| Formula | Symmetry | System | Functional | Remark | Result | experiment |
|---|---|---|---|---|---|---|
| Sr8PtAu | C2/m | - | r²SCAN | - | calculated density 3.819 g/cm^3; nearest-neighbor distance averaged over all atoms 3.007 Å; a 14.32 Å; unit cell dimension b 9.006 Å; c 10.22 Å; ∠(a, c) of the conventional cell 133.9 ° | - |
| Rh2Cu3 | R-3m | - | PBEsol | without LO-TO splitting | highest optical phonon frequency at Γ 364 cm-1 | - |
| Sr3Fe2MoO9 | C2/m | - | HSE06 | - | theoretical smallest valence-to-conduction band separation at the same k-point 2.32 eV | - |
| Cr(110) deposited on YTaO4(−111) (M′-fergusonite type) | - | - | r2SCAN+rVV10 | this method failed a lab check: a work of adhesion's change between two substrates | work of separation W_sep 1.52 J/m²; metal–substrate work of adhesion W_a (not exceeding 2σ_metal) 1.52 J/m²; wetting angle θ 121 ° | - |
| OsV2O6 | No. 113 | double counting: fixed, bands: r2scan, kelvin: 600 | r2SCAN+DMFT at 600 K with a fixed double counting | - | spectral weight on magnetic ions normalised to the total at the poorer edge of the DMFT energy gap, assigned 0 if there is no gap or a broad band sets it 0.00 % | - |
| C15H9BrCl2O | No. 2 | - | r2SCAN+rVV10 | - | band-gap shift per unit pressure -133 meV/GPa; theoretical volumetric deformation potential of the energy gap 1.69 eV; theoretical logarithmic volume derivative of the minimum direct bandgap 1.66 eV; bulk modulus −V(∂P/∂V) 12.7 GPa | - |
| MgScNO | P4/mmm | -2.4% uniaxial strain along [001] | SCAN | - | E_strain 7.283 meV per atom; uniaxial tensile stress (negative in compression) -9.299 GPa | - |
| CaRuB4 | No. 55 | - | r²SCAN | - | ⟨V_Bader⟩(Ca) 10.8 Å^3; ⟨V_Bader⟩(Ru) 14.2 Å^3; ⟨V_Bader⟩(B) 8.9 Å^3 | - |
| RuPd2Pt | P4mm | - | r²SCAN | - | theoretical energy gap 0.00 eV | - |
| CuAtO3(OH) | No. 62 | - | r2SCAN+U | - | principal component of the electric field gradient at the hydrogen site 3.19 ×10²¹ V/m²; η of the EFG at H 0.03; H quadrupolar coupling constant C_Q (absolute value) 0.220 MHz; highest nuclear quadrupole resonance frequency of hydrogen 0.167 MHz | - |
| V3Ag | No. 65 | - | SevenNet-l3i5 (machine-learned potential) | - | wavenumber of the lowest-lying optical phonon at the Brillouin zone centre (negative if imaginary) 47.36 cm-1 | - |
| Ta3Ru8Al5 | Pm-3m | (211) surface | r²SCAN | - | surface energy γ 3.12 J/m² | - |
| Ra2CuAmO6 | No. 139 | - | r²SCAN | - | m_e* in the ab plane 5.0 m_0 | - |
| AgAlP2Se5S | No. 1 | - | HSE06+D3 | without LO-TO splitting | highest optical phonon frequency at Γ 546 cm-1 | - |
| lithium hexachlorohafnate (Li2HfCl6) | No. 148 | - | optB88-vdW | - | wavenumber of the lowest-lying optical phonon at the Brillouin zone centre (negative if imaginary) 87.22 cm-1 | - |
| r-BS | R-3m | - | r2SCAN+rVV10 | - | basal-plane hole effective mass 1.7 m_0; hole effective mass along [001] 0.26 m_0 | hole mass = 0.93 m_e (in the basal plane, 295 K, micro-ARPES) |